Compound & Space group & System & Method & Volume [Å³ per atom] & measured \\
\hline
Au1 C2 Rb1 & P4$_2$/mmc, #131 & - & DFT (r2SCAN) & 27 & - \\
yttrium disilicide & C2/m, #12 & - & HSE12+SOC & 22 & YSi2 (P6/mmm): volume 17.71 Å³/atom (diffraction) \\
At1 Cl2 F3 Si1 & Cmce, #64 & pressurized to 0.5 GPa & r2SCAN+D3(BJ)-ATM & 22 & - \\
As4 Br1 K1 O6 & P6/mmm, #191 & - & PET-OMat-S (machine-learned potential) & 19 & volume 17.86 Å³/atom (diffraction) \\
Br2 Ca1 H6 N2 & C2/m, #12 & - & r2SCAN+rVV10 & 15 & - \\
Co2 N1 Ni1 & C222$_1$, #20 & - & DFT (r2SCAN) & 10 & - \\
AuCu3-type lanthanum tristannide & - & - & DFT (r2SCAN) & 28 & volume 27.34 Å³/atom (diffraction) \\
Ge2 Pt1 Sr1 & Cmcm, #63 & - & DFT (r2SCAN) & 22 & - \\
Ag1 Al1 Cu1 In1 S4 & I$\bar{4}$, #82 & - & hybrid DFT (HSE06) & 21 & - \\
hafnium diselenide & P$\bar{3}$m1, #164 & - & HSE06+D3 & 24 & - \\
Ag1 As1 Na2 S4 & I$\bar{4}$, #82 & - & DFT-PBEsol & 23 & - \\
Fe1 La1 O6 Sn1 Sr1 & Pc, #7 & - & r2SCAN+U & 13 & - \\
Sc2 Se2 Te1 & Immm, #71 & - & r2SCAN+rVV10 & 27 & - \\
C2 Ga1 Li1 O6 & R$\bar{3}$, #148 & - & r2SCAN+rVV10 & 9 & - \\
Co1 Cr6 Rh1 & Pm$\bar{3}$, #200 & m/n superlattice, m = 1, n = 1 & DFT-PBEsol & 11 & - \\
SrNiRhSb2 & P4/nmm & - & DFT (r2SCAN) & 22 & - \\